{"compound": "Sr4O(SeO3)Se2", "space_group": "Pm", "method": "r2SCAN", "∂Eg/∂p [meV/GPa]": 32.0, "calculated band gap volume deformation potential [eV]": -1.61, "calculated logarithmic volume derivative of the minimum direct bandgap [eV]": -1.78, "bulk modulus −V(∂P/∂V) [GPa]": 50.3}
{"compound": "SrNi2Sn2O7", "space_group": "I4/mmm", "method": "r²SCAN+U", "∂Eg/∂p [meV/GPa]": 58.0, "calculated band gap volume deformation potential [eV]": -9.69, "calculated logarithmic volume derivative of the minimum direct bandgap [eV]": -9.69, "d ln μ/d ln V of the magnetic moment μ": 0.08, "bulk modulus −V(∂P/∂V) [GPa]": 167}
{"compound": "Ba2Bi2O7", "space_group": "Imma", "method": "r2SCAN", "∂Eg/∂p [meV/GPa]": 32.8, "calculated band gap volume deformation potential [eV]": -3.66, "calculated logarithmic volume derivative of the minimum direct bandgap [eV]": -4.42, "bulk modulus −V(∂P/∂V) [GPa]": 112}
{"compound": "Na2CuF4 (sodium copper fluoride)", "space_group": "P21/c", "method": "r2SCAN", "∂Eg/∂p [meV/GPa]": -44.5, "calculated band gap volume deformation potential [eV]": 2.34, "calculated logarithmic volume derivative of the minimum direct bandgap [eV]": 2.34, "d ln μ/d ln V of the magnetic moment μ": 0.07, "bulk modulus −V(∂P/∂V) [GPa]": 52.7, "experimental value": "bulk modulus = 46.1 GPa (neutron powder diffraction to 5 GPa)"}